First-principles data

hybrid DFT (HSE06) predicts that CoAlO3 (R3c) has a calculated lowest direct bandgap of 3.89 eV. hybrid DFT (HSE06) gives lithium tin bromide (LiSnBr₃) (Cmc2₁, orthorhombic) a calculated lowest direct bandgap of 3.65 eV, a calculated band gap with SOC of 3.40 eV and a calculated E_g^dir (with SOC) of 3.46 eV. hybrid DFT (HSE06) predicts that V(SO4)2 (P1) has a calculated lowest direct bandgap of 2.42 eV. hybrid DFT (HSE06) gives barium gold sulfide (BaAu₂S₂) (I4₁/amd, tetragonal) a calculated lowest direct bandgap of 2.49 eV, a calculated band gap with SOC of 2.35 eV and a calculated E_g^dir (with SOC) of 2.42 eV. Measurements on BaAu2S2 (I41/amd) find an optical gap of 2.49 eV (at an unstated temperature) and a band gap of 2.49 eV. r2SCAN+rVV10 gives C₂₈H₂₆N₄O₄ (P1̄, triclinic) a calculated lowest direct bandgap of 2.55 eV. hybrid DFT (HSE06) predicts that NaC₁₀NF₁₄ (P1̄, triclinic) has a calculated lowest direct bandgap of 5.12 eV and a calculated band gap with SOC of 5.11 eV. r2SCAN+rVV10 predicts that Ba₂Zr₆BCl₁₇ (I4/m, tetragonal) has a calculated lowest direct bandgap of 1.30 eV. hybrid DFT (HSE06) predicts that CuAl2AsSe2 (I-4m2) has a calculated lowest direct bandgap of 1.83 eV.